Calculated properties

KGdNb6Cl18 in R3 by r²SCAN+rVV10 => V/N 24.2 Å^3/atom
PbBi6S4 in R-3m by r²SCAN => V/N 30.4 Å^3/atom
half-Heusler LuPdSb by r²SCAN => V/N 22.7 Å^3/atom
Sr2Ru2P2N in C2/m by r²SCAN => V/N 18.6 Å^3/atom
LaHO2 in P21/m by SevenNet-0 (machine-learned potential) => V/N 13.6 Å^3/atom
IrGe in Pnma by GGA-PBEsol => V/N 15.4 Å^3/atom; vs expt.: volume 15.37 Å³/atom (diffraction)
Zr3Ni2RhGa3 in P-62m by r²SCAN => V/N 16.1 Å^3/atom
Ba3MgCd5As6 in P31m by HSE06+D3 => V/N 26.0 Å^3/atom
BaCu3In3 in Pmmn by r²SCAN => V/N 21.3 Å^3/atom
Ag2CoSiTe4 in I-4 by PET-OMat-S (machine-learned potential) (remark: not the ground state) => V/N 29.7 Å^3/atom
YZr4O9 in P1, at 7.5 GPa by GGA-PBEsol => V/N 11.6 Å^3/atom
RbAcTe2 in P63/mmc by r²SCAN => V/N 44.1 Å^3/atom